[PBEsol] V3Cr2B6 [Cmmm, orthorhombic]: E_form = -0.76 eV/atom
[r2SCAN] Rb2CuAuO4 [Amm2]: E_form = -1.00 eV/atom
[r2SCAN] ZrGaSi [Cmcm, orthorhombic]: E_form = -0.62 eV/atom
[PBEsol] (CH8N5)(C4N5) [P2_1, monoclinic]: E_form = 0.04 eV/atom
[MACE-MPA-0 (machine-learned potential)] YAlSbAsO8 [I-4m2, tetragonal]: E_form = -2.11 eV/atom
[r2SCAN] ordered Ga0.25Al0.75N [P-43m, cubic]: E_form = -1.37 eV/atom
[B3LYP] Au2S [Pn-3m, cubic]: E_form = -0.28 eV/atom
[r²SCAN+D3(BJ)-ATM] FrTl2NbSe2S2 [Fmm2, orthorhombic]: E_form = -0.98 eV/atom
[PET-OMAD-S (machine-learned potential)] Sc3SbTe2 [Immm, orthorhombic]: E_form = -1.17 eV/atom
[r2SCAN] Ba2Sr3Pd2 [C2/m]: E_form = -0.38 eV/atom
[r2SCAN] WTc [P4_2/mmc, tetragonal]: E_form = 0.09 eV/atom
[r2SCAN] CoPdPt3 [C2/m, monoclinic]: E_form = -0.09 eV/atom
[r2SCAN] Sr6CdZr(BO3)6 [R-3, rhombohedral]: E_form = -2.99 eV/atom
[vdW-DF3-opt2] FeB-type YPt: E_form = -1.30 eV/atom [experiment: formation enthalpy -208 kJ/mol (powder, direct synthesis calorimetry at 1473 K)]
[r²SCAN+rVV10] P3N3Br3F3 [Cmc21]: E_form = -1.16 eV/atom
[mBEEF] BaPtSnSi2 [I4mm, tetragonal]: E_form = -0.59 eV/atom